DFT results

Compound, Symmetry, Case, lab value, Functional, Remark, Formation energy [eV per atom]
AuIn7La2, #99, -, -, r2SCAN meta-GGA, -, -0.5
LaMnO6W, #9, -, -, PBE+U, -, -2.7
Co2GdGe2, #139, -, -, r2SCAN meta-GGA, -, -0.5
pyrite-type SiAs2, Pa-3, -, "SiAs2 (Pbam): formation enthalpy = -11.1 kJ/mol (298 K, direct synthesis drop calorimetry)", optB88-vdW, -, 0.1
NaLiCO3 (sodium lithium carbonate), #189, -, -, r2SCAN meta-GGA, -, -1.9
Sn2BiSbTe5, P1, P1 order with 67% unlike pairs, -, BLYP, doubtful: it includes the strain energy of another functional's geometry, -0.1
FeNaP2Ru, #22, atomic ordering with F222 symmetry, -, GGA-PBEsol, doubtful: it relaxed to a cell whose proportions differ from the given one's by over 8%, -0.6
BrI2Li3, #44, -, -, r2SCAN meta-GGA, -, -1.6
NaCuHgSnSSe3, P1, -, -, MS2, doubtful: it includes the strain energy of another functional's geometry, -0.4
WC-type MoN, P-6m2, -, "MoN (phase not stated): formation enthalpy = -70 kJ/mol, or -0.363 eV/atom", r2SCAN meta-GGA, -, -0.4
Cs4Au2AsP, Amm2, -, -, r²SCAN+D3(BJ), doubtful: it includes the strain energy of another functional's geometry, -0.6
CuPtS2Sb, #36, -, -, r²SCAN+rVV10, -, -0.5